Simulation summary

Compound & Symmetry & Case & Method & Remark & Result & observed \\
\hline
strontium selenate & #64 & - & r2SCAN shifted to the HSE06 gap & - & long-wavelength refractive index 1.67; ε∞ 2.79; optical constant n at 589 nm 1.69; Δn (long-wavelength limit) 0.054; optical anisotropy Δn (589 nm) 0.056; Abbe number 59 & - \\
C₁₀H₈ClN₃O₄ & #4 & - & r2SCAN+rVV10 & - & electron DOS effective mass 10 m_e; effective density of states for electrons at T = 300 K 8.4e+20 cm^-3; CB1–CB2 separation 0.00 eV; hole effective mass mh* 12 m_e; hole density-of-states effective mass 9.4 m_e; valence band effective density of states Nv at 300 K 7.2e+20 cm^-3 & - \\
manganese selenide & #166 & - & r2SCAN shifted to the HSE06 gap & - & ordinary refractive index at 589 nm 3.15; refractive index along the c axis at 589 nm 3.14 & MnSe (Fm-3m): refractive index = 2.83 (long-wavelength limit, n infinity), refractive index = 3.12 (at 589 nm) \\
NaCdPS₄ & #82 & - & HSE06 hybrid DFT & - & calculated direct band gap 4.36 eV; calculated E_gap with SO coupling 4.01 eV & - \\
BaSrPdSi₃ & #69 & - & r2SCAN meta-GGA & - & average interband contribution to Im(ε) in the 800–2500 nm range 20 & - \\
NiRh₂Ir & #99 & - & r2SCAN meta-GGA & - & free-carrier plasma frequency 7.31 eV; square root of the mean-square Fermi velocity 5.11 ×10⁵ m/s; interconnect figure of merit ρλ 5.05 ×10⁻¹⁶ Ω m²; lowest Drude plasma frequency 6.90 eV; ωp,max 7.51 eV; product of resistivity and electron mean free path along the most favourable axis 4.80 ×10⁻¹⁶ Ω m² & - \\
SrPbSSe & R3m & - & DFT-LDA & - & θD^el 250.8 K & - \\
Na₂SrI₄ & #12 & - & DFT (PBEsol) & - & wavenumber of the lowest-lying optical phonon at the Brillouin zone centre (negative if imaginary) 28.30 cm⁻¹; direction-averaged optical dielectric constant 3.455; direction-averaged n(0) 1.859 & - \\
Mg₂TeSe & #160 & - & r2SCAN+rVV10 & - & average Bader charge of Mg 1.63 e; average Bader charge of Te -1.60 e; average Bader charge of Se -1.66 e & - \\
SrAs3 & C2/m & - & r2SCAN meta-GGA & - & formation energy per atom -0.7 eV/atom & - \\
SrPtSn & #198 & using the SrPtGe cell parameters & r2SCAN meta-GGA & - & mean distance to the closest neighbouring atom 2.682 Å; ⟨d⟩ from the Sn site to its 3 NNs 2.477 Å & - \\
Cs₄PaNp₃S₁₂ & #229 & - & r2SCAN+rVV10 & - & partial DOS of Pa 6d states at EF per eV and Pa atom 0.027; partial DOS of Pa 5f states at EF per eV and Pa atom 0.12; partial DOS of Np 6d states at EF per eV and Np atom 0.021; partial DOS of Np 5f states at EF per eV and Np atom 0.72; partial DOS of S 3p states at EF per eV and S atom 0.14 & - \\
CuAs3O8 & C2/m & - & r2SCAN meta-GGA & - & energy above the ground-state hull 100 meV per atom; atomization energy per atom 4.01 eV/atom; density ρ 4.37 g/cm³ & - \\
Cu₄Zr₇S₁₆ & #160 & Zr antisite on the Cu site, Wyck. 3a, frac. coords. 0 0 0.29 & DD-RSH-CAM & further charges may be stable & charge-state transition level (3+/2+) referenced to the VBM 1.25 eV; charge-state transition level (3+/2+) under the CBM 0.07 eV; charge-state transition level (2+/+) referenced to the VBM 1.29 eV; charge-state transition level (2+/+) under the CBM 0.03 eV; charge-state transition level (+/0) referenced to the VBM 1.32 eV; charge-state transition level (+/0) under the CBM 0.00 eV & - \\
InVF₄ & #15 & - & r2SCAN+U & - & V quadrupolar coupling magnitude 9.79 MHz; highest pure quadrupole resonance frequency of vanadium 2.04 MHz & - \\
gallium monochloride & #12 & shear strain of +1.2% between the [100] and [010] directions & rVV10 & doubtful: it relaxed to a cell whose proportions differ from the given one's by over 8% & wavenumber of the lowest-lying optical phonon at the Brillouin zone centre (negative if imaginary) 50.46 cm⁻¹ & - \\
SrAu₂S₂ & #141 & Au antisite on the Sr site, growth conditions most conducive to defect formation & r2SCAN+rVV10 with HSE06 band edges & - & defect formation energy with EF halfway between the VBM and CBM 0.84 eV & - \\
alpha-CaCl₂·4H₂O & - & - & r2SCAN+rVV10 & - & cell volume per atom 10 Å^3/atom & volume = 11.03 Å³/atom (diffraction) \\
ZrNiSi & Pnma & holes & HSE06 + spin-orbit coupling & - & maximum power factor per unit relaxation time (PF/τ) at 300 K 4.9 ×10¹⁰ W/(m K² s); maximum power factor per unit relaxation time (PF/τ) at 600 K 8.9 ×10¹⁰ W/(m K² s); maximum power factor per unit relaxation time (PF/τ) at 900 K 5.6 ×10¹⁰ W/(m K² s) & - \\
LiVO₂ & #12 & - & r2SCAN meta-GGA & - & AFM–PM transition temperature TN 205 K; T_ord (mean field) 446 K; Curie–Weiss temperature -139 K; bandwidth of spin-wave excitations 188 meV; spin-wave velocity along the fastest direction 31 km s⁻¹ & LiVO2 (R-3m): Curie-Weiss temperature = -1800 K (fit above 500 K transition, paramagnetic phase) \\
Pd₆CuBi & #123 & - & r2SCAN meta-GGA & - & average Bader charge of Pd -0.17 e; average Bader charge of Cu 0.29 e; average Bader charge of Bi 0.71 e & - \\
cesium sulfamate & #14 & (100) slab, outermost layer H, subsurface O, from the bulk band edges & HSE06 hybrid DFT & - & surface IP 7.0 eV & - \\
amorphous Zn49Mg26Al18Ga7 oxide & - & - & r2SCAN+rVV10 & a learned potential made the glass; this method failed its lab check; its conductivities tend to be low & 100 K thermal conductivity by the Allen-Feldman (AF) method 0.463 W/mK; 150 K thermal conductivity by the Allen-Feldman (AF) method 0.639 W/mK; 200 K thermal conductivity by the Allen-Feldman (AF) method 0.762 W/mK; 250 K thermal conductivity by the Allen-Feldman (AF) method 0.847 W/mK; 400 K thermal conductivity by the Allen-Feldman (AF) method 0.978 W/mK; 500 K thermal conductivity by the Allen-Feldman (AF) method 1.02 W/mK & - \\
Sr₂AuO₃ & #71 & - & r2SCAN meta-GGA & - & cell volume per atom 16 Å^3/atom & - \\
A15 Ta₃Au & - & ε_[001] = +1%, uniaxial & SCAN+rVV10 & - & density of electronic states g(E) within roughly 0.2 eV on either side of the Fermi level 1.362 states/eV per atom; energy difference ΔE with respect to the unstrained lattice 1.801 meV per atom; uniaxial stress (tension positive) 3.654 GPa & - \\
CeTi2O6 & C2/c & - & r2SCAN + spin-orbit coupling & - & intrinsic Seebeck coefficient along the direction of highest electrical conductivity at 900 K 1023 μV/K; Seebeck coefficient S of the undoped material at 900 K along the axis of second-highest conductivity 1013 μV/K; thermoelectric power of the undoped crystal along its least conducting principal axis at 900 K 1024 μV/K & - \\
Ba₂HfZrO₆ & #225 & - & DFT (PBEsol) & - & wavenumber of the lowest-lying optical phonon at the Brillouin zone centre (negative if imaginary) -53.55 cm⁻¹ & - \\
BaAgAl2Sn & I4mm & - & r2SCAN meta-GGA & - & average interband contribution to Im(ε) in the 800–2500 nm range 17 & - \\
vanadium(IV) sulfate & #12 & T/K = 300 & r2SCAN+U+rVV10 & - & frequency at 50% cumulative lattice thermal conductivity for 100 nm grains 83 cm⁻¹; frequency at 90% cumulative lattice thermal conductivity for 100 nm grains 349 cm⁻¹ & - \\
Mn₃FeAs₄ & #10 & - & r2SCAN + spin-orbit coupling & - & hardness parameter κ 0.53; theoretical (BH)_max 263 kJ/m³; spin-only magnetisation 1.15 T & - \\
Ag2PO3F & C2/c & Pr on Ag's site, site 4e at 0 0.03 0.25, in the growth that favours it most & r2SCAN with HSE06 band edges & further charges may be stable & energy of formation for net charge +2 with the electron chemical potential at the VBM -0.34 eV & - \\
Sc5Pt4In & P4/mmm & - & r2SCAN meta-GGA & - & average Bader charge of Sc 1.63 e; average Bader charge of Pt -1.76 e; average Bader charge of In -1.12 e & - \\